First-principles data

## Co2B (I4/mcm, #140)
MS-B86bl results
DOS within ~0.4 eV of EF: 0.664 states/eV per atom
degree of spin polarisation around EF: -47.22 %
maximum local spin moment: 1.314 μ_B
expt.: ordered moment 0.8 μB (tetragonal CuAl2-type, for Co)

## Ni2YSi2 (I4/mmm, #139)
DFT (r2SCAN) results
DOS within ~0.4 eV of EF: 0.627 states/eV per atom
frequency of the highest optical mode at Γ in the computed cell: 392.3 cm⁻¹

## Au2YBa (P4/mmm, #123)
r2SCAN+SOC results
DOS within ~0.4 eV of EF: 0.697 states/eV per atom

## Sn4AgAuNi2 (C2/m, #12), neutral Au-on-Ni antisite defect, periodic cell with 32 atoms
DFT (r2SCAN) results
DOS within ~0.4 eV of EF: 0.395 states/eV per atom